DFT results

Compound; Space group; Case; Method; Remark; Result; expt.
cubic Ga6MnLa2; No. 225; -; r²SCAN; -; "absorption cross section per particle volume (C_abs/V) for a small sphere immersed in water, 400 to 700 nm 14 μm²/μm³; absorption cross section per particle volume (C_abs/V) for a small sphere immersed in water, 700 to 1350 nm 4.5 μm²/μm³"; -
tetragonal FeSr2SbO6; No. 87; -; HSE06; -; magnitude of the largest Fe magnetic moment within atomic spheres 4.05 μB; -
monoclinic In2Ni2Ca; No. 12; -; r²SCAN; -; "Drude plasma energy ħΩ_p 4.21 eV; RMS Fermi velocity 4.88 ×10⁵ m/s; product of resistivity and mean free path 14.7 ×10⁻¹⁶ Ω m²; plasma frequency along the direction where it is lowest 3.08 eV; highest plasma frequency ω_p in any direction 4.86 eV; ρ_0λ along the best axis 11.8 ×10⁻¹⁶ Ω m²"; -
Mo4Co2C; Fd-3m; (100) surface, ending in half a plane of Mo over Mo; r²SCAN; -; surface energy γ 3.32 J m⁻²; -
trigonal Zn2CaSb2; No. 164; -; r2SCAN+rVV10; -; "theoretical density 5.49 g/cm³; decomposition energy ΔE_d (compound minus competing phases) -39 meV/atom; atomization energy per atom 2.79 eV per atom"; -
monoclinic Ag2RhSr8; No. 12; -; r2SCAN+rVV10; -; bulk modulus of elasticity 15.4 GPa; -
monoclinic potassium hydrogen oxalate(0 1 0) slab; No. 14; outermost layer KO, subsurface O, from the bulk band edges; HSE06; -; E_vac − E_VBM 6.82 eV; -
Li2MnZrSe4; P2/m; spins alternating (010) planes; PBEsol; -; "largest local spin magnetic moment μ_spin 3.960 μB; E − E_FM (FM-initialized reference) -33.91 meV per Mn atom"; -
zinc-blende indium antimonide; No. 216; at p = 1 GPa; PET-OMAD-S+D3(BJ) (machine-learned potential); -; volume per atom 32.6 Å3/atom; InSb (F-43m) at ambient pressure: volume = 33.98 Å³/atom (diffraction)
trigonal Ir2RhMg6; No. 164; -; r²SCAN; -; "interband ε_2 at 0.5 eV 28; interband ε_2 at 0.75 eV 38; interband ε_2 at 1 eV 30; interband ε_2 at 1.25 eV 28; interband ε_2 at 1.5 eV 23; interband ε_2 at 2 eV 17"; -
orthorhombic zinc orthotitanate; No. 74; Ga replacing Zn (4-fold site), substitution level 1/8; PBEsol; doubtful; "total spin moment per cell 0.238 μB; largest local spin magnetic moment μ_spin 0.109 μB"; -
rhombohedral PbSr4O6; No. 167; -; r²SCAN; -; "V_zz(Pb) -2.48 ×10²¹ V/m²; Pb-site field-gradient asymmetry parameter 0.00; V_zz(O) 6.87 ×10²¹ V/m²; O-site field-gradient asymmetry parameter 0.25; absolute value of the nuclear quadrupole coupling constant of oxygen 4.25 MHz; highest O NQR frequency 1.26 MHz"; -
Ca2CdTe3; P-3m1; -; DD-r2SCANH; -; calculated bandgap energy 2.18 eV; -
monoclinic lithium cobalt phosphate; No. 15; -; r2SCAN+U; -; "F_vib(50 K) 87 meV/atom; F_vib(100 K) 86 meV/atom; F_vib(200 K) 79 meV/atom; F_vib(298 K) 66 meV/atom; F_vib(600 K) -5 meV/atom; F_vib(1000 K) -152 meV/atom"; -
rhombohedral Ir2BaO6; No. 146; -; r²SCAN; -; formation energy from the elements -1.39 eV per atom; -
trigonal VTiZr2S8; No. 164; -; rev-vdW-DF2; -; "G_Hill 28.49 GPa; Hill Young's modulus E_H 68.95 GPa; C11 137.0 GPa; C12 29.38 GPa; C13 11.03 GPa; C33 42.08 GPa"; -